DFT results

PBE0@PBE gives Li2PdO2 [Immm] (-0.75% uniaxial strain along [010]) a computed band gap of 3.82 eV.
r²SCAN gives Sr$_2$RhH$_5$ [P4/nmm] a formation energy of -0.67 eV/atom.
r²SCAN predicts that LiCuGe [P$\bar{4}$m2] has a magnetic moment of 0.00 μB/atom.
When ZnIn2Se4 (I-4) is measured, the electronic permittivity is 6.84 (film, nanostructure, transmittance and reflectance). r²SCAN predicts that ZnIn$_2$Se$_4$ [I$\bar{4}$] (+1.5% (001) biaxial strain) has a lowest optical phonon at the zone centre (negative if imaginary) of 68.16 cm⁻¹, a mean electronic relative permittivity of 6.695 and a long-wavelength refractive index (mean over directions) of 2.588.
r²SCAN gives TcSiP [Cmc21] a density of 6.07 g/cm³, an energy above competing phases of 42 meV/atom and a cohesive energy of 5.29 eV/atom.
PBEsol predicts that TiMn$_4$ZnGa$_2$ [I4$_1$/amd] has a volume that the moments add of 3.33 % and a magnetic deformation of 0.94 %.
evGW0 from r²SCAN predicts that BiCdS$_2$Cl [Pnma] has a least direct gap by evGW0 of 3.14 eV.
PET-OMat, harmonic, on a structure that the potential relaxed and DFT didn't gives Na2Mn3F12 [R-3] a lowest optical phonon at Γ (negative if imaginary) by a learned potential of 81 cm⁻¹, a highest phonon at Γ without the LO shift by a learned potential of 636 cm⁻¹, a lowest phonon among the waves that double the cell (negative if imaginary) by a learned potential of 53 cm⁻¹, a most imaginary phonon (negative, or 0 if there is none) by a learned potential of 0 cm⁻¹, a top of the phonon spectrum by a learned potential of 636 cm⁻¹ and a mean phonon frequency by a learned potential of 279 cm⁻¹.
r²SCAN+rVV10 predicts that FeVI [P-3m1] has a formation energy of -0.14 eV/atom.
r²SCAN predicts that Y$_3$Al$_4$C$_5$ [P6$_3$/mmc] has a magnetic moment of 0.06 μB/atom.
DD-RSH-CAM with spin-orbit coupling predicts that RbIBr$_2$ [Pnma] has a computed excess of the least direct gap over the band gap by DD-RSH-CAM of 0.00 eV.
Experiment gives unstrained BP (zincblende, F-43m) an electron mass of 0.67 m_e (300 K). r²SCAN gives c-BP (+0.75% (110) biaxial strain) (remark: doubtful) an electron effective mass of 0.31 m_e.
r²SCAN gives Na2CeF6 [P321] a formation energy of -3.60 eV/atom.
In the lab, Li2S (Fm-3m) shows a formation enthalpy of -447.27 kJ/mol (C1, 298.15 K). PET-OMat-S (machine-learned potential) gives antifluorite Li$_2$S a formation energy of -1.36 eV/atom.
PBEsol+D3 gives zinc-blende AlP [F$\bar{4}$3m] (6 GPa) a volume of 19.1 Å³/atom.
r²SCAN+U predicts that Fe3V3O10 [P1] has a magnetic moment of 0.00 μB/atom.
LDA predicts that delafossite ScCuO$_2$ [R$\bar{3}$m] has a shear modulus (Hill average) of 47.26 GPa, a Young's modulus (Hill average) of 129.2 GPa, an elastic constant C11 of 231.7 GPa, an elastic constant C12 of 79.61 GPa and an elastic constant C13 of 121.7 GPa.
r²SCAN+U gives Rb3NiO2(CO3) [P-1] a computed band gap of 1.61 eV.
r²SCAN+rVV10 with independent particles and HSE06's gap, where absorption reaches 1 per μm gives RbCuCdI6 [P2] (remark: by direct transitions alone, 0.05 eV above the indirect gap) a photon energy at which absorption reaches 1 per μm of 1.78 eV.
PBEsol gives NiAl$_2$ [P$\bar{3}$m1] (remark: doubtful) a mean Fermi velocity of 5.829 10⁵ m/s.
r²SCAN+rVV10 predicts that RuPb2H6 [Fm-3m] has a formation energy of 0.09 eV/atom.
r²SCAN predicts that CsLa$_2$CuSe$_4$ [Cmcm] has a density of 5.37 g/cm³, an energy above competing phases of -20 meV/atom and a cohesive energy of 4.66 eV/atom.
r²SCAN predicts that MgIn$_2$SnAs$_4$ [I$\bar{4}$2m] has an electronic permittivity of 10.97.
r²SCAN predicts that U3TiGe5 [P63/mcm] has an energy given off in reacting with ice of 2.67 eV per molecule.
BLYP gives La$_2$O$_2$Se [P$\bar{3}$m1] (+2.25% uniaxial strain parallel to [0001]) a hole mass (harmonic mean over directions) of 0.993 m_e, an energy relative to the unstrained cell of 3.692 meV/atom and a uniaxial stress, positive in tension of 2.435 GPa.
r²SCAN predicts that TaH [Cccm] has a phonon-limited resistivity at 300 K along the best direction in r2SCAN of 7.91 μΩ cm.
HSE06 gives CsTa2HO5 [I4_1md] a computed least direct gap of 4.73 eV and a computed band gap with spin-orbit coupling of 4.38 eV.
r²SCAN+rVV10, averaged at 300 K predicts that Ca2SBr2 [P-3m1] has a mean hole mass of 1.22 mₑ.
HSE06 gives CsGeH$_3$ [P2$_1$/m] a computed least direct gap of 3.36 eV.
PET-OMAD-S (machine-learned potential) predicts that AlBP$_2$ [P3m1] has a formation energy of -0.21 eV/atom.
r²SCAN gives LiInPb$_2$ [P2/m] a magnetic moment of 0.00 μB/atom.
G0W0@r²SCAN predicts that RaZrO$_3$ [Pm$\bar{3}$m] has a least direct gap by G0W0 from r2SCAN of 5.32 eV and an excess of the least direct gap over the band gap by G0W0 from r2SCAN of 0.21 eV.